| formula | space group | case | method | result | experiment |
|---|---|---|---|---|---|
| YCoGa5 | P4/mmm, No. 123 | double counting: fixed, kelvin: 600 | PBEsol+DMFT at 600 K with a fixed double counting, paramagnetic | DMFT gap in the paramagnetic phase 0.0 eV; ratio of the DMFT effective mass to the band mass 1.1; Sommerfeld parameter γ per f.u. in dynamical mean-field theory (DMFT) 4.8 mJ/(mol K²); largest dynamically screened local magnetic moment along a single axis in the paramagnetic phase (DMFT) 0.1 Bohr magnetons; largest equal-time local moment ⟨m_z²⟩^(1/2) from dynamical mean-field theory (DMFT) 1.37 Bohr magnetons | YCoGa5 (P4/mmm): band gap 0 eV (a metal, no gap), Sommerfeld coefficient 6.643 mJ/(mol K²) (from the heat capacity, on a single crystal) |
| Si (silicon) | - | - | PBEsol | coefficient of linear expansion at 300 K averaged over the three principal axes 2.281 ×10⁻⁶ K⁻¹; Grüneisen parameter at 300 K 0.389; Cp at 300 K 19.97 J/(mol K); S_298.15 19.64 J/(mol K) | linear thermal expansion coefficient 2.6 10⁻⁶/K (diamond structure, 298 K), Grüneisen parameter 0.45 (298 K), heat capacity 20 J/(mol K) (at STP), standard entropy 18.83 J/(mol K) (298.15 K) |
| Zr5Pb3Se | P63/mcm, No. 193 | - | a learned potential, harmonic, on a structure that the potential relaxed and DFT didn't | upper-to-lower edge frequency ratio of the lowest phonon band gap (machine-learning potential, 1 if no gap) 1; EZP (ML potential) 25.9 meV per atom; MLIP vibrational entropy S_vib at 298 K 338.4 J/(mol K) | - |
| YAl2Si2 | P-3m1 | - | PET-OMAD-S (machine-learned potential) | softest optical mode frequency at q = 0 (negative if unstable) 149.0 cm⁻¹; coefficient of linear expansion at 300 K averaged over the three principal axes 8.535 ×10⁻⁶ K⁻¹; Grüneisen parameter at 300 K 1.105; Cp at 300 K 110.95 J/(mol K); S_298.15 130.80 J/(mol K) | - |
| Na4Mg3ZnAs4 | I-42m | - | PBEsol | coefficient of linear expansion at 300 K averaged over the three principal axes 22.41 ×10⁻⁶ K⁻¹; Grüneisen parameter at 300 K 1.379; Cp at 300 K 290.5 J/(mol K); S_298.15 417.0 J/(mol K) | - |
| La2Lu3Pd2Ag2 | I4/mmm, No. 139 | element: La | PBEsol, harmonic, at constant volume | harmonic Cv(298 K) from PBEsol 221.4 J/(mol K) | - |
| TcH | P63/mmc | element: H | PET-MAD, harmonic (on a structure that the potential relaxed and DFT didn't) | upper-to-lower edge frequency ratio of the lowest phonon band gap (machine-learning potential, 1 if no gap) 2.73; EZP (ML potential) 89.9 meV per atom; MLIP vibrational entropy S_vib at 298 K 33.2 J/(mol K); harmonic phonon heat capacity at 298 K calculated with a machine-learned potential 32.0 J/(mol K); H phonon band center (MLIP) 787 cm⁻¹; 1D u_rms (H, 298 K, ML potential) 0.155 Å | - |
| AgAlO2 (silver aluminate) | P63/mmc, No. 194 | - | PET-OMAD-S (machine-learned potential) | softest optical mode frequency at q = 0 (negative if unstable) 52.30 cm⁻¹; coefficient of linear expansion at 300 K averaged over the three principal axes 7.621 ×10⁻⁶ K⁻¹; basal-plane linear expansion coefficient α⊥ at 300 K 9.652 ×10⁻⁶ K⁻¹; c-axis coefficient of thermal expansion (CTE) at 300 K 3.560 ×10⁻⁶ K⁻¹; Grüneisen parameter at 300 K 1.323; Cp at 300 K 74.72 J/(mol K) | - |
| LaGa2 | P6/mmm | - | PBEsol | S_298.15 122.07 J/(mol K) | - |
| TiCl2F2 | C2/m, No. 12 | - | a learned potential, harmonic, on a structure that the potential relaxed and DFT didn't | upper-to-lower edge frequency ratio of the lowest phonon band gap (machine-learning potential, 1 if no gap) 1; EZP (ML potential) 48.8 meV per atom; MLIP vibrational entropy S_vib at 298 K 140.0 J/(mol K) | - |
| Ca4Si9O19F6 | P2, No. 3 | - | a learned potential, harmonic, at constant volume, on a structure that the potential relaxed and DFT didn't | harmonic phonon heat capacity at 298 K calculated with a machine-learned potential 627 J/(mol K) | - |
| BaTa2O6 (barium metatantalate) | P-31m, No. 162 | - | PBEsol, quasi-harmonic to first order, at constant pressure, with the electrons' part, if any | PBEsol specific heat at constant pressure at 300 K 173.7 J/(mol K) | - |